DFT results

orthorhombic Cr$_{2}$Se$_{2}$ICl [Pmm2] | r2SCAN+rVV10 | net magnetization 1.00 μB per atom
tetragonal Cs$_{4}$CrSe$_{4}$ [I-42m], in the unit cell of Cs$_{4}$CrTe$_{4}$ | MGGAC | net magnetization 0.22 μB per atom
tetragonal Mg$_{2}$Ni$_{9}$Ga$_{8}$ [I4/m] | r²SCAN | net magnetization 0.00 μB per atom
CsNa2GdBr6 [R3, No. 146] | r2SCAN+rVV10 | net magnetization 0.70 μB per atom
triclinic Sr$_{2}$Cu$_{2}$IrO$_{5}$ [P-1] | r²SCAN (remark: the magnetic order is undecided) | net magnetization 0.10 μB per atom
Hg2GaBi [I-42d] | r2SCAN+rVV10 | net magnetization 0.00 μB per atom
rhombohedral K$_{7}$(O$_{2}$)$_{6}$Cl [R-3] | r²SCAN | net magnetization 0.30 μB per atom
monoclinic CaMg$_{4}$V$_{3}$O$_{12}$ [Cc] | r2SCAN+U | net magnetization 0.05 μB per atom
La5Ni [Cmcm] | r²SCAN | net magnetization 0.00 μB per atom
monoclinic NiRh$_{3}$Pt [C2/m] | r²SCAN | net magnetization 0.39 μB per atom
monoclinic MnPtSe$_{2}$S$_{2}$ [Cm], superlattice period 1 + 1 | r2SCAN+rVV10 | net magnetization 0.50 μB per atom
pyrite-type MnSe$_{2}$ | HSE06 (remark: in its own antiferromagnetic order) | net magnetization 0.00 μB per atom [expt.: MnSe2 (P-3m1): saturation moment per atom = 1.3 μB (monolayer, film, approximate, MBE-grown on GaSe-seeded GaAs)]
Mn2GeCl6 [C2/m] | HSE06 | net magnetization 1.11 μB per atom
hexagonal Hf$_{3}$Ti$_{3}$CoTe$_{2}$ [P-62m] | r²SCAN | net magnetization 0.00 μB per atom
monoclinic Cs$_{2}$RbTiCl$_{6}$ [C2/m] | r2SCAN+U+rVV10 | net magnetization 0.10 μB per atom
triclinic CrHP$_{2}$O$_{7}$·7H$_{2}$O [P-1] | r2SCAN+U+rVV10 | net magnetization 0.09 μB per atom
tetragonal BaLa$_{3}$Mn$_{4}$O$_{12}$ [I4/mmm] | r²SCAN | net magnetization 0.75 μB per atom
rhombohedral Ti$_{2}$Co$_{3}$Ni [R-3m] | r²SCAN | net magnetization 0.47 μB per atom
trigonal KBaCrCl$_{6}$ [P-31c] | r2SCAN+U+rVV10 | net magnetization 0.33 μB per atom
orthorhombic Cr$_{6}$RuRh$_{5}$ [Immm] | r²SCAN | net magnetization 0.00 μB per atom
Ca5Zn2Ga [I4/mcm] | r²SCAN | net magnetization 0.04 μB per atom
Ti10CuSn7 [P-31m] | r²SCAN | net magnetization 0.00 μB per atom
MnTaS4 [P2/m] | r2SCAN+rVV10 | net magnetization 0.64 μB per atom
triclinic La$_{13}$In$_{2}$ [P-1] | r²SCAN | net magnetization 0.00 μB per atom
monoclinic NaBaBS$_{3}$ [P2$_{1}$/c] | r2SCAN+rVV10 | net magnetization 0.00 μB per atom
tetragonal MnCu$_{4}$ZnGaSn [P4/mmm] | r²SCAN | net magnetization 0.50 μB per atom
hexagonal Mn$_{5}$Sb$_{4}$ [P-6m2] | r²SCAN | net magnetization 2.02 μB per atom
monoclinic In$_{5}$BiSe [P2$_{1}$/m] | r2SCAN+rVV10 | net magnetization 0.00 μB per atom
trigonal SrMnSO$_{6}$ [P312] | LDA | net magnetization 0.33 μB per atom
monoclinic Zr$_{7}$N$_{8}$ [C2/m] | r2SCAN+rVV10 | net magnetization 0.00 μB per atom
monoclinic K$_{2}$U$_{2}$HfSe$_{6}$ [C2/m] | r2SCAN+rVV10 | net magnetization 0.55 μB per atom
Mn2CoIn [F-43m] | TASK (remark: not the ground state) | net magnetization 2.26 μB per atom [expt.: saturation moment per atom = 0.475 μB (polycrystal, 5 K, SQUID)]